crystal; symmetry; case; theory; volume [Å³ per atom]; measured
Pt4Cd; R-3m; -; OFR2; 15.7; -
Al7In; Fm-3m; -; GGA-PBEsol; 17.4; -
Ti2Nb3Zn3; Pmmm; -; r²SCAN; 16.1; -
rutile GeO2; P42/mnm; +0.5% uniaxial strain along [100]; rigid-ion Morse (force field); 9.4; unstrained GeO2 (P42/mnm): volume 9.26 Å³/atom (diffraction)
CaBeAsF; P4/nmm; -; r²SCAN; 15.5; -
Mg2SnZnO4; P2/m; under 16 GPa; r²SCAN; 10.3; -
Ti4Fe3Ni; Pmmm; -; r²SCAN; 13.3; -
chalcopyrite cadmium germanium arsenide; I-42d; -; DFT-LDA; 24.5; -
GaAlAs2; P3m1; under biaxial strain of +0.5% in the (0001) plane; CHGNet 0.3.0 (machine-learned potential); 23.8; -
Hf3SbN; Pm-3m; -; TM; 17.4; -
GaAg3; Pm-3m; -; HSE; 17.3; -
rock-salt KBr; Fm-3m; -; BEEF-vdW; 38.7; volume 35.69 Å³/atom (diffraction)